Formula, Space group, Case, Theory, Result, experimental value
tetragonal Al₃Zr, -, -, HSE06+D3, lattice constant a 3.936 Å; lattice constant c 16.956 Å, "a = 4.011, c = 17.32 Å (Al3Zr type (DO23))"
zinc niobium vanadium oxide (ZnNbVO₆), Cm, -, HSE06, lattice constant a 9.539 Å; lattice constant b 3.652 Å; lattice constant c 6.555 Å; density 4.798 g/cm³; mean distance to the nearest neighbour 1.793 Å; β of the conventional cell 112.3 °, -
magnesium cadmium zinc oxide (Mg₄CdZnO₆), P3̄m1, -2.4% uniaxial strain along [0001], r2SCAN, lattice constant a 3.050 Å; lattice constant c 14.66 Å; density 5.215 g/cm³; mean distance to the nearest neighbour 2.120 Å; shortest distance from Cd to its first shell of neighbours 2.310 Å; longest distance from Cd to its first shell of neighbours 2.310 Å, -
hemimorphite (Zn₄Si₂O₇(OH)₂·H₂O), -, -, r2SCAN, lattice constant a 8.423 Å; lattice constant b 10.719 Å; lattice constant c 5.089 Å, "a = 8.366, b = 10.714, c = 5.113 Å (70 K, diffraction, on the paper's own axes)"
BaPb2C2O6F2, R-3m, "Cu substituting for Pb, 1 in 8", r2SCAN+D3(BJ), lattice constant a 5.119 Å; lattice constant c 23.49 Å; mean distance from the doped site to its nearest neighbour 1.985 Å; change in volume per atom -0.388 %, -